First-principles data

When rock-salt PbTe (Fm-3m) is calculated with self-consistent phonons (a learned potential corrected by r²SCAN+rVV10, on DFT's structure as the potential relaxed it when warm), the SCPH phonon free energy at 300 K using a machine-learned potential corrected to r2SCAN is -90.7 meV atom⁻¹, the V(300 K) from SCPH with an ML potential corrected to r²SCAN is 34.78 A^3/atom and the anharmonicity measure σ at 300 K from SCPH with an r2SCAN-corrected potential is 0.34. In the lab, it shows a volume of 33.73 Å³/atom (diffraction).
When CsK2PdF5 (P4/mbm) is calculated with self-consistent phonons (a learned potential corrected by r²SCAN, on DFT's structure as the potential relaxed it when warm), the SCPH phonon free energy at 300 K using a machine-learned potential corrected to r2SCAN is -19.8 meV atom⁻¹ and the anharmonicity measure σ at 300 K from SCPH with an r2SCAN-corrected potential is 0.28.